Simulation summary

hcp Tc
functional: PET-OMAD-S (machine-learned potential)
wavenumber of the lowest-lying optical phonon at the Brillouin zone centre (negative if imaginary): 129.4 cm⁻¹
directionally averaged linear coefficient of thermal expansion (CTE) at 300 K: 8.310 ppm/°C
linear thermal expansion coefficient perpendicular to the c axis at 300 K: 8.945 ppm/°C
α_c at 300 K: 7.039 ppm/°C
thermodynamic Grüneisen parameter γ_th at 300 K: 2.452
isobaric heat capacity at 300 K: 24.07 J/(mol K)
experimental value: linear thermal expansion coefficient 8.175 10⁻⁶/K (293 K, selected value quoted from Arblaster), linear thermal expansion coefficient 7 10⁻⁶/K (hcp, 293 K), linear thermal expansion coefficient 7.06 10⁻⁶/K (hcp, along c), heat capacity 23.8 J/(mol K) (298 K)

GaInN2 in P-4m2
functional: PET-OMAD-S (machine-learned potential)
wavenumber of the lowest-lying optical phonon at the Brillouin zone centre (negative if imaginary): 140.2 cm⁻¹
directionally averaged linear coefficient of thermal expansion (CTE) at 300 K: 4.437 ppm/°C
thermodynamic Grüneisen parameter γ_th at 300 K: 0.860
isobaric heat capacity at 300 K: 75.88 J/(mol K)
entropy at 298.15 K: 80.48 J/(mol K)

NaScSe2 in R-3m
functional: PBEsol
wavenumber of the lowest-lying optical phonon at the Brillouin zone centre (negative if imaginary): 129.5 cm⁻¹
directionally averaged linear coefficient of thermal expansion (CTE) at 300 K: 17.92 ppm/°C
linear thermal expansion coefficient perpendicular to the c axis at 300 K: 14.85 ppm/°C
α_c at 300 K: 24.06 ppm/°C
thermodynamic Grüneisen parameter γ_th at 300 K: 1.410
isobaric heat capacity at 300 K: 97.08 J/(mol K)

InAl3P4 in I-42m
functional: PET-OMAD-S (machine-learned potential)
wavenumber of the lowest-lying optical phonon at the Brillouin zone centre (negative if imaginary): 95.13 cm⁻¹
directionally averaged linear coefficient of thermal expansion (CTE) at 300 K: 2.800 ppm/°C
thermodynamic Grüneisen parameter γ_th at 300 K: 0.401
isobaric heat capacity at 300 K: 170.08 J/(mol K)
entropy at 298.15 K: 196.96 J/(mol K)

InAlAsSb in P3m1
functional: PET-OMAD-S (machine-learned potential)
wavenumber of the lowest-lying optical phonon at the Brillouin zone centre (negative if imaginary): 43.13 cm⁻¹
directionally averaged linear coefficient of thermal expansion (CTE) at 300 K: 5.994 ppm/°C
linear thermal expansion coefficient perpendicular to the c axis at 300 K: 6.179 ppm/°C
α_c at 300 K: 5.623 ppm/°C
thermodynamic Grüneisen parameter γ_th at 300 K: 0.688
isobaric heat capacity at 300 K: 93.48 J/(mol K)

GaAlPSb in P3m1
functional: PBEsol
wavenumber of the lowest-lying optical phonon at the Brillouin zone centre (negative if imaginary): 59.76 cm⁻¹
directionally averaged linear coefficient of thermal expansion (CTE) at 300 K: 4.129 ppm/°C
linear thermal expansion coefficient perpendicular to the c axis at 300 K: 4.309 ppm/°C
α_c at 300 K: 3.770 ppm/°C
thermodynamic Grüneisen parameter γ_th at 300 K: 0.532
isobaric heat capacity at 300 K: 90.20 J/(mol K)

BeZrSi in P63/mmc
functional: PBEsol
wavenumber of the lowest-lying optical phonon at the Brillouin zone centre (negative if imaginary): 187.5 cm⁻¹
directionally averaged linear coefficient of thermal expansion (CTE) at 300 K: 6.848 ppm/°C
linear thermal expansion coefficient perpendicular to the c axis at 300 K: 6.026 ppm/°C
α_c at 300 K: 8.491 ppm/°C
thermodynamic Grüneisen parameter γ_th at 300 K: 1.333
isobaric heat capacity at 300 K: 58.44 J/(mol K)

damiaoite (PtIn2)
functional: PET-OMAD-S (machine-learned potential)
wavenumber of the lowest-lying optical phonon at the Brillouin zone centre (negative if imaginary): 134.9 cm⁻¹
directionally averaged linear coefficient of thermal expansion (CTE) at 300 K: 12.44 ppm/°C
thermodynamic Grüneisen parameter γ_th at 300 K: 1.966
isobaric heat capacity at 300 K: 74.55 J/(mol K)
entropy at 298.15 K: 129.75 J/(mol K)